Calculated properties

When Sr2Rh5B4(001) in Fmmm, no. 69 (terminated by Sr over 2 B) is calculated with r²SCAN, the electron work function is 1.3 eV. We ran r²SCAN on LiHg2AlSe4 in I-4, no. 82 (+3% (110) biaxial strain) and found that its E(ε) − E(0) is 11.45 meV/atom and its average in-plane normal stress (+ tensile, − compressive) is 2.298 GPa. When ZnIn2Se4 in P-42m (at 600 K) is calculated with r²SCAN+rVV10, the median heat-carrier MFP is 30 nm, the median group velocity vg of the heat carriers is 1.8 km/s and the κ-weighted median phonon relaxation time is 14 ps. When Zr2Ir3Al9 in Cmcm is calculated with r²SCAN, the interband contribution to ε2 at 0.5 eV is 15, the interband contribution to ε2 at 0.75 eV is 15, the interband contribution to ε2 at 1 eV is 18, the interband contribution to ε2 at 1.25 eV is 25, the interband contribution to ε2 at 1.5 eV is 25 and the interband contribution to ε2 at 2 eV is 28. We ran r²SCAN+rVV10 on K5Na3Br8 in R-3m, no. 166 and found that its heat of formation is -1.9 eV per atom. We ran r²SCAN+rVV10 on amorphous germanium-antimony-tellurium (31 at.% Ge, 34 at.% Sb and 35 at.% Te) (remark: a learned potential made the glass) and found that its harmonic phonon specific heat at 100 K is 0.180 J/g·K, its harmonic phonon specific heat at 150 K is 0.204 J/g·K, its harmonic phonon specific heat at 200 K is 0.214 J/g·K, its harmonic phonon specific heat at 250 K is 0.220 J/g·K, its harmonic phonon specific heat at 300 K is 0.223 J/g·K and its harmonic phonon specific heat at 400 K is 0.226 J/g·K. When CoNi4Rh2Ir in P2/m, no. 10 is calculated with r²SCAN, the Co 3d PDOS at EF (states/eV/Co atom) is 1.03, the Ni 3d PDOS at EF (states/eV/Ni atom) is 0.91, the Rh 4d PDOS at EF (states/eV/Rh atom) is 0.75 and the Ir 5d PDOS at EF (states/eV/Ir atom) is 0.90. We ran EAM (force field) on D019 MoCo3 in P63/mmc and found that its lowest optical phonon frequency at Γ (imaginary shown as negative) is -85.06 cm⁻¹. We ran r²SCAN on SrCaYRuO6 in Pc, no. 7 and found that its shear modulus G is 72.6 GPa, its Young's modulus is 188 GPa, its Poisson's ratio (μ) is 0.29, its volumetric mass density is 5.20 g/cm³, its inverse volume compressibility is 150 GPa and its universal elastic anisotropy (AU) is 0.33. We ran HISS on a neutral missing In atom (site 1 of 6) in In6AlAs4Sb3 in R3m, no. 160 (42-site supercell) and found that its computed energy of the lowest unoccupied state relative to the highest occupied state is 0.000 eV. We ran MACE-MPA-0 (machine-learned potential) on Mg4Cd2TeSe5 in P1 (+1% uniaxial strain along [001]) and found that its atomic volume is 29 Å^3/atom. When Na3PaGe2Te6 in C2/m, no. 12 is calculated with r²SCAN+rVV10 shifted to the HSE06 gap, the computed absorption onset relative to the band gap is 0.26 eV, the photon energy hν at the 10 per micron onset of direct absorption is 2.14 eV, the direct-transition absorption coefficient α(589 nm) is 7.0 per μm and the ideal solar cell efficiency for a 0.5 μm thick absorber with direct absorption only is 22.0 %. We ran Meep, on r²SCAN on Ca2InGe2 in P4/mbm, no. 127 and found that its wire-grid PER at 365 nm is 27.4 dB and its 365 nm transmittance as a wire-grid polarizer is 66 %. We ran r²SCAN on Ni5Ga6(001) in Immm, no. 71 (11.9 Å slab) and found that its near-Fermi-level density of states (DOS, window half-width ≈ 0.2 eV) is 0.431 states/eV per atom. When In0.5Al0.5P/Al0.875Ga0.125As on GaAs(001) is calculated with HSE06 + spin-orbit coupling, the band offset CBM(second layer) − CBM(first layer) is 0.049 eV, the band offset VBM(first layer) − VBM(second layer) is -0.283 eV, the computed bandgap of the first layer is 2.199 eV and the computed bandgap of the second layer is 1.965 eV. We ran r²SCAN+D3(BJ) on Al2SnSe in I-42d, no. 122 and found that its static k value is 14. We ran PBEsol on Ag8SbP2 in C2/m, no. 12 and found that its atomic volume is 18 Å^3/atom. We ran an estimate of Ce³⁺'s light (r²SCAN+U ΔSCF and a learned potential's force constants, scaled to measurement) on LaSi2N3Cl2 in R32, no. 155 and found that its estimated Ce³⁺ 5d→4f emission energy is 3.17 eV. When Ni2Pd3Cu2Au in P4mm, no. 99 is calculated with r²SCAN, the heat of formation is 0.0 eV per atom. When CuTi2Te4 in Fd-3m, no. 227 is calculated with r²SCAN + spin-orbit coupling, the orbital moment μL of Cu for spins parallel to the a axis is 0.003 μ_B, the orbital moment μL of Ti for spins parallel to the a axis is -0.011 μ_B and the orbital moment μL of Te for spins parallel to the a axis is 0.003 μ_B. We ran r²SCAN on Fe7Pt2Co5 in P4/mmm, no. 123 (at 12 GPa) and found that its near-Fermi-level density of states (DOS, window half-width ≈ 0.4 eV) is 0.520 states/eV per atom, its spin polarisation near the Fermi level is -52.22 % and its highest spin moment of any atom is 3.023 μ_B. We ran r²SCAN on BaMg5As4 in P-3m1, no. 164 and found that its single-crystal elastic constant C11 is 93.6 GPa, its single-crystal elastic constant C12 is 44.4 GPa, its single-crystal elastic constant C13 is 27.0 GPa, its single-crystal elastic constant C33 is 99.9 GPa, its single-crystal elastic constant C44 is 30.2 GPa and its single-crystal elastic constant C14 is -9.2 GPa. We ran r²SCAN on CuAmOTe in P4/nmm and found that its magnetic moment per atom is 1.5 Bohr magnetons per atom. We ran r²SCAN+rVV10 with HSE06 band edges on a missing Te atom in Cd4TeSeS2 in I-42m, no. 121 (defect formation energy minimized over growth conditions) (remark: further charges may be stable) and found that its formation energy at the VBM for charge state +2 is -0.26 eV, its formation energy at the VBM for charge state +1 is 1.00 eV and its formation energy at the VBM for charge state 0 is 1.53 eV.